Computed values

crystal	symmetry	case	method	remark	result	measured
RbCuO	I4/mmm, #139	-	DFT-PBEsol	-	atomic volume 21.3 Å3/atom	volume 22.04 Å³/atom (diffraction)
Ni2RhBi4	C2/m, #12	-	DFT (r2SCAN)	-	DOS at EF with SOC 0.52 per eV per atom	-
Rb8OBr3Cl3	R-3m, #166	-	r2SCAN+rVV10	-	atomic volume 38.9 Å3/atom	-
CsRbAsP2	Fmmm	-	r2SCAN+rVV10	-	hole effective mass along [010] 0.51 m0; hole effective mass along a 1.4 m0; c-axis hole mass mh,c 1.5 m0	-
(100) LiCa2Si3 surface	Pnnm, #58	terminated by Li over Si	DFT (r2SCAN)	-	work function 3.60 eV	-
Er6MnBi2	P-62m	-	r2SCAN+rVV10	-	enthalpy of formation -0.56 eV atom⁻¹	-
Ba4TiRuO8	Cmmm, #65	lattice parameters set to Sr4TiRuO8 values	DFT (r2SCAN)	-	largest atomic spin magnetic moment 1.381 Bohr magnetons	-
Ti3O3N2	Cmcm, #63	-	DFT (r2SCAN)	-	εs 39.6	-
Hg3Zn5S8	P3m1, #156	-	DFT (r2SCAN)	-	lowest ω_opt(Γ) (< 0 if imaginary) 15.97 cm-1; lattice thermal conductivity perpendicular to the c axis at room temperature 1.574 W m⁻¹ K⁻¹; mean phonon thermal conductivity κph at room temperature, excluding phonon-isotope scattering 1.166 W m⁻¹ K⁻¹	-
PO2F	P212121, #19	p-type transport	HSE06 + SOC	-	maximum power factor per unit relaxation time (PF/τ) at room temperature 18 ×10¹⁰ W/(m K² s); maximum power factor per unit relaxation time (PF/τ) at 600 K 23 ×10¹⁰ W/(m K² s); maximum power factor per unit relaxation time (PF/τ) at 900 K 23 ×10¹⁰ W/(m K² s)	-
DyFe3B2	P6/mmm	+6.75% shear strain between [11-20] and [0001]	DFT (r2SCAN)	-	electronic density of states near the Fermi level (within about 0.2 eV) 0.863 states/eV per atom; spin polarisation of the electronic states near the Fermi level -70.70 %; largest atomic spin magnetic moment 4.629 Bohr magnetons	-
Ag2CdSiSe2S2	C2, #5	P at the Si position, in the growth limit that most favours this defect	r2SCAN with HSE06 band edges	further charges may be stable	defect formation energy at the valence band maximum (q = +1) -0.21 eV; defect formation energy at the valence band maximum (q = 0) 1.28 eV; defect formation energy at the valence band maximum (q = -1) 2.61 eV	-
Si2Te	Cmcm, #63	freestanding sheet, layer count 2	rVV10	-	cleavage energy Ecl 0.43 J m⁻²	-
P3121 IrGe4(0001) on P21/m V2O5(001)	-	-	r2SCAN+rVV10 with HSE06 band edges	this method failed a lab check: a barrier's change between two metals on one substrate	Schottky barrier Φn 0.32 eV; Schottky barrier Φp 2.52 eV	-
K2Pd(CO3)2	C2/m, #12	-	DFT (r2SCAN)	-	O 2p orbital occupancy per atom 4.8; barycentre of the filled part of the O 2p band referenced to the valence band edge Ev -4.00 eV	-
tetragonal CaGeN2 (110)/cubic C (110)	-	-	r2SCAN+rVV10	-	shortest nearest-neighbour distance across the interface 1.47 Å	-